r2SCAN+rVV10 run on platinum indium telluride Pt2InTe3 (P-3m1) finished: bulk modulus = 56 GPa
r2SCAN run on Y2O2Te (I4/mmm) finished: bulk modulus = 86 GPa
MACE-MPA-0 (machine-learned potential) run on Al5N2SbP2 (Cm) finished: bulk modulus = 99 GPa
r2SCAN run on Hf-Ta-Fe compound Hf3TaFe8 (R3m) finished: bulk modulus = 165 GPa; vs experimental value: Hf3TaFe8 (alloy, P63/mmc): bulk modulus 247 GPa (synchrotron X-ray diffraction to 10 GPa)